Simulation summary

r2SCAN with HSE06 band edges gives rubidium on the sodium site in RbNaZn2P2 [P-3m1, no. 164] (in the growth limit that most favours this defect) a formation energy with Fermi level at valence band top (charge 0) of 0.80 eV.
r2SCAN+rVV10 predicts that Sc3In3HfSe8 [R-3m, no. 166] has a mean on site force constant (Sc) of 112 N/m, a mean on site force constant (In) of 23 N/m, a mean on site force constant (Hf) of 147 N/m and a mean on site force constant (Se) of 94 N/m.
r2SCAN with HSE06 band edges gives silicon on the vanadium site in α-zinc pyrovanadate [C2/c, no. 15] an emission width at 300 K (electron capture at charge 0) of 0.57 eV.
DFT (r2SCAN) predicts that beta-molybdenum diboride [R-3m, no. 166] has a mean on site force constant (Mo) of 332 N/m and a mean on site force constant (B) of 263 N/m.
hybrid DFT (HSE06) predicts that a neutral platinum vacancy (site 3 of 5) in Mg3ScPt12 [P4/mmm, no. 123] (cell size N_atoms = 32) has a density of states within about 0.4 eV of the Fermi level of 0.610 states/eV per atom.
Measurements on ScV0.5P0.5O4 (alloy, I41/amd) at ambient pressure find a band gap of 3.46 eV (295 K, diffuse reflectance). DD-r2SCANH gives Sc2VPO8 [I-4m2, no. 119] (at 6 GPa) a calculated smallest direct gap of 5.400 eV.
DFT (r2SCAN) predicts that Ti3S [Cmcm, no. 63] has a shear modulus of 79.7 GPa, a Young's modulus of 203 GPa, a Poisson ratio of 0.27, a density of 4.86 g/cm³, a hydrostatic bulk modulus of 148 GPa and a universal anisotropy index of 0.15.
DFT (r2SCAN) predicts that NaBaRhH6 [F-43m, no. 216] has a bulk modulus of 35 GPa.
r2SCAN+U+rVV10 predicts that Rb2WI2Br4 [I4/mmm, no. 139] has a nearest neighbours (W–Br) of 2.54 Å, a nearest neighbours (W–I) of 2.80 Å and a nearest neighbours (Rb–I) of 3.74 Å.
DFT (r2SCAN) predicts that Ba8PdAs2 [C2/m, no. 12] has a formation energy of -0.68 eV per atom.
r2SCAN+SOC gives TmMgSn [I4/mmm, no. 139] (remark: The undoped crystal's own electrons and holes change the coefficient by 10 μV/K or more up to 10²⁰ per cm³ at 300 K, up to 10²¹ at 600 K and up to 10²¹ at 900 K, and the second set's often at heavier doping and lower temperature too. Those values hang on the overlap, and on giving electrons and holes the same relaxation time. r2SCAN can close a real gap. In the DFT code and without spin-orbit coupling, HSE06 gives these bands no gap) a undoped Seebeck coefficient (a, 300 K) of 7 μV/K, a undoped Seebeck coefficient (a, 600 K) of 6 μV/K, a undoped Seebeck coefficient (a, 900 K) of 6 μV/K, a undoped Seebeck coefficient (c, 300 K) of -2 μV/K, a undoped Seebeck coefficient (c, 600 K) of -8 μV/K and a undoped Seebeck coefficient (c, 900 K) of -13 μV/K.
r2SCAN+rVV10 predicts that CuC10N3H9Cl2 [C2, no. 5] (remark: without LO-TO splitting) has a highest zone-center phonon frequency of 3425 cm⁻¹.